r2SCAN+rVV10 shifted to the HSE06 gap gives SiSe (Imma) a theoretical onset above band gap of 0.01 eV, an onset of direct absorption at 10 per μm of 3.97 eV, a direct absorption at 589 nm of 1.6 per μm and an efficiency of an ideal solar cell 0.5 μm thick by direct absorption of 22.1 %.

HSE06 gives the (100) orthorhombic gallium ferrite surface (Pna21) (outermost layer 3 O, subsurface Fe2Ga2O3, from the bulk band edges) a surface electron affinity of 4.29 eV.

r2SCAN+rVV10 predicts that SnGeO3 (R-3) has a shear modulus of 34.0 GPa, a Young's modulus of 82.5 GPa, a Poisson ratio of 0.21, a density of 5.44 g/cm³, a hydrostatic bulk modulus of 25.7 GPa and a universal anisotropy index of 6.2.

r2SCAN gives Cu5S4 (I-42m) a density of 5.03 g/cm³, an energy above competing phases of 5 meV/atom, a cohesive energy of 3.75 eV/atom and a states at Fermi level of 0.65 per eV per atom.

r2SCAN predicts that TlSc5S8 (C2/m) has a nearest neighbours (Sc–S) of 2.51 Å and a nearest neighbours (Tl–S) of 3.42 Å.

r2SCAN predicts that FeRh2Se4 (Cm) has a states at the Fermi level of 0.23 per eV per atom.

r2SCAN gives SrScIn (P4/nmm) a plasma frequency of 0.46 eV, a rms Fermi velocity of 1.71 ×10⁵ m/s, a resistivity times mean free path of 487 ×10⁻¹⁶ Ω m², a lowest plasma frequency of 0.45 eV, a highest plasma frequency of 0.47 eV and a resistivity times mean free path along best axis of 472 ×10⁻¹⁶ Ω m².

r2SCAN gives Ba2ScSbO6 (Fm-3m) a vibrational free energy (50 K) of 58 meV/atom, a vibrational free energy (100 K) of 56 meV/atom, a vibrational free energy (200 K) of 45 meV/atom, a vibrational free energy (298 K) of 26 meV/atom, a vibrational free energy (600 K) of -69 meV/atom and a vibrational free energy (1000 K) of -253 meV/atom.

BEEF-vdW gives CS14 (R-3m) (under an applied pressure of 6 GPa) a volume of 21.0 Å³ per atom. Experiment gives CS14 (R-3m) at ambient pressure a volume of 25.30 Å³/atom (diffraction).

SevenNet-l3i5 (machine-learned potential) predicts that MgCdPb2P4 (I-4) has a volume of 28.0 Å³ per atom.

r2SCAN predicts that Y2ScMg3 (P4/mmm) (remark: metallic, and in good metals electrons carry most of the heat) has an electronic thermal conductivity by Wiedemann Franz at 300 K of 21 W/(m K), a bulk over shear modulus of 1.70, a longitudinal sound speed of 5.17 km/s, a transverse sound speed of 2.97 km/s, a mean sound speed of 3.30 km/s, a Debye temperature of 330 K and a minimum lattice thermal conductivity of 0.70 W/(m K).

r2SCAN with HSE06 band edges predicts that an Ag interstitial defect in magnesia (Fm-3m) (defect formation energy minimized over growth conditions) has a formation energy with Fermi level at valence band top (charge +3) of 5.08 eV, a formation energy with Fermi level at valence band top (charge +2) of 5.53 eV, a formation energy with Fermi level at valence band top (charge +1) of 6.68 eV, a formation energy with Fermi level at valence band top (charge 0) of 12.33 eV and a formation energy with Fermi level at valence band top (charge -1) of 18.63 eV.

HSE06 predicts that V3Ta5 (P4/mmm) has a lowest optical phonon at the zone centre (negative if imaginary) of 14.67 cm⁻¹.

BSE on r2SCAN gives NSOF7 (P1) a linear dichroism of the N K edge of 24.13 Mb and a depth of the N K edge's first peak under the conduction band by the Bethe-Salpeter equation of 9.8 eV.

LDA gives cinnabar cadmium telluride (P3121) a volume of 29.5 Å³ per atom. Experiment gives CdTe (F-43m) a volume of 34.01 Å³/atom (diffraction).

AM05 predicts that BaAs2 (P21/m) has a density of states within about 0.2 eV of the Fermi level of 0.174 states/eV per atom.

MS2 predicts that Cs2MgPb (Cmcm) (remark: doubtful: it includes the strain energy of another functional's geometry) has a formation energy of -0.13 eV per atom.

a dielectric-dependent hybrid + spin-orbit coupling predicts that the interface of BaGe0.5Hf0.5O3 with Ba0.5Pb0.5Sn0.5Ti0.5O3 on Ba0.5Pb0.5Sn0.5Ti0.5O3(001) (remark: this method failed a lab check: barrier for electrons) has an electron barrier from the first layer into the second of -1.56 eV.

vdW-DF2 predicts that diaspore (AlO(OH)) (Pnma) has a bulk modulus of 130 GPa. Experiment gives it a bulk modulus of 145.3 GPa (ultrasonics by Haussühl).

PBEsol gives GaAlB2As4 (Cm) (remark: doubtful) a mean electronic relative permittivity of 11.99 and a long-wavelength refractive index (mean over directions) of 3.463.

r2SCAN+rVV10 predicts that BaSeF (C2/m) has a bulk over shear modulus of 2.02, a longitudinal sound speed of 3.81 km/s, a transverse sound speed of 2.08 km/s, a mean sound speed of 2.32 km/s, a Debye temperature of 239 K and a minimum lattice thermal conductivity of 0.53 W/(m K).

PBEsol predicts that Ag2Zn2AlGaSe6 (P1) (uniaxially strained by -1.5% along [010]) has a volume of 23.5 Å³ per atom.

r2SCAN shifted to the HSE06 gap gives Ag2(NH3)(N5)2 (P21/c) a refractive index at 589 nm (perpendicular to the ab plane) of 1.67, a refractive index at 589 nm (along b) of 1.82 and a refractive index at 589 nm (along a) of 1.82.

r2SCAN shifted to the HSE06 gap gives Tl3B3Se10 (P-1) a refractive index at long wavelengths of 2.64, an electronic permittivity of 6.99, a refractive index at 589 nm of 2.98, a birefringence at long wavelengths of 0.309, a birefringence at 589 nm of 0.382 and an onset of direct absorption at 1 per μm of 2.28 eV.

r2SCAN gives Zn3MnSe4 (I-42m) an electron effective mass of 0.19 electron masses.

r2SCAN+U predicts that Ba2Co(PO4)2 (P21/c) has an electron density of states mass of 21 m_e, an effective density of conduction states at 300 K of 2.5e+21 per cm³, a distance to the next conduction band of its spin of 0.00 eV, a hole density of states mass of 15 m_e, an effective density of valence states at 300 K of 1.5e+21 per cm³ and a distance to the next valence band of its spin of 0.00 eV.

r2SCAN gives Ca2MoO5 (C2) (for T = 300 K) a frequency below which heat is carried (50%) of 61 cm-1 and a frequency below which heat is carried (90%) of 235 cm-1.

r2SCAN predicts that NpRh3H (Pm-3m) has a nearest neighbours (Rh–H) of 2.03 Å and a nearest neighbours (Np–Rh) of 2.88 Å.

rev-vdW-DF2 gives Ca2CdPt4Ge3 (P-4m2) a volume of 19.8 Å³ per atom.

HSE06 gives electron carriers in holmium arsenide (Fm-3m) a Seebeck coefficient at 600 K (doping 1e+18 per cm³) of -10 μV/K, a Seebeck coefficient at 600 K (doping 1e+19 per cm³) of -11 μV/K, a Seebeck coefficient at 600 K (doping 1e+20 per cm³) of -13 μV/K and a Seebeck coefficient at 600 K (doping 1e+21 per cm³) of -25 μV/K.

r2SCAN+rVV10 and r2SCAN gives GaAlSb2 (R3m) (remark: signs depend on the cell's orientation) a piezoelectric stress coefficient (e15) of 0.10 C/m², a piezoelectric stress coefficient (e22) of 0.12 C/m², a piezoelectric stress coefficient (e31) of 0.07 C/m² and a piezoelectric stress coefficient (e33) of -0.15 C/m².

CCSD(T) embedded in RPA+ predicts that Zn interstitial migration in anatase titania (+2 charge state) (remark: this method missed its lab check) has a migration barrier (in all three dimensions) of 0.68 eV.